| Formula | Space group | System | Functional | Result | measured |
|---|---|---|---|---|---|
| Fe2CrMn | #71 | - | PET-OMat-S (machine-learned potential) | C44 111.7 GPa; Poisson's ratio (Voigt–Reuss–Hill average) 0.291; longitudinal wave velocity of the polycrystalline aggregate 5.567 km/s; polycrystalline shear wave velocity 3.021 km/s; ΘD (elastic) 447.6 K | - |
| CaTi3Bi4 | #69 | - | DFT (r2SCAN) | shear modulus μ 40 GPa; elastic modulus 98 GPa | - |
| Pd4Te3Br4 | P-1 | - | r2SCAN+rVV10 | energy above the convex hull 0.0 meV atom⁻¹; cohesive energy 3.26 eV/atom; density 6.33 g/cm³; E_form (SOC) -0.417 eV/atom | - |
| In3CrO6 | #148 | temperature: 600 K | r2SCAN+U | phonon thermal conductivity (κph) 6.3 W/(m·K); isotopically pure lattice thermal conductivity 6.3 W/(m·K); phonon thermal conductivity for a grain size of 100 nm 3.9 W/(m·K); thermal diffusivity due to phonons 2.0 mm²/s; constant-volume volumetric heat capacity ρc_v 3.16 MJ/(m³ K); heat-capacity-weighted anharmonic linewidth-to-frequency ratio in percent 3.2 | - |
| BaY2MnS5 | #140 | temperature: 300 K | DFT (r2SCAN) | phonon thermal conductivity (κph) 1.2 W/(m·K); isotopically pure lattice thermal conductivity 1.2 W/(m·K); phonon thermal conductivity for a grain size of 100 nm 1.0 W/(m·K); thermal diffusivity due to phonons 0.68 mm²/s; constant-volume volumetric heat capacity ρc_v 1.70 MJ/(m³ K); heat-capacity-weighted anharmonic linewidth-to-frequency ratio in percent 5.4 | - |
| LaYCo | #71 | pressurized to 6 GPa | PET-OMat-S (machine-learned potential) | wavenumber of the lowest-lying optical phonon at the Brillouin zone centre (negative if imaginary) 22.65 cm⁻¹ | - |
| CuAgSbO3 | #7 | pressurized to 10 GPa | hybrid DFT (HSE06) | computed energy gap 2.57 eV | - |
| La2SnCl2 | #164 | - | hybrid DFT (HSE06) | computed energy gap 0.67 eV | - |
| catamarcaite (Cu6GeWS8) | - | (10-10) surface, terminated by half a plane of Cu4S4 over CuWS2, from the bulk band edges | DFT (r2SCAN) | E_vac − E_VBM 4.84 eV | - |
| NpO2 | #225 | - | DFT (r2SCAN) | computed energy gap 0.71 eV | NpO2 (Fm-3m): optical gap 2.85 eV (give or take 0.1, at room temperature, by optical absorption, on an epitaxial film) |
| CuVO3 | #204 | (111) surface, terminated by Cu2O2 (out of Cu4O6) over 3 O | DFT (r2SCAN) | E_vac − EF 5.67 eV | - |
| Hg2ZrS2 | #164 | - | r2SCAN+rVV10 | volume 25.1 Å³ per atom | - |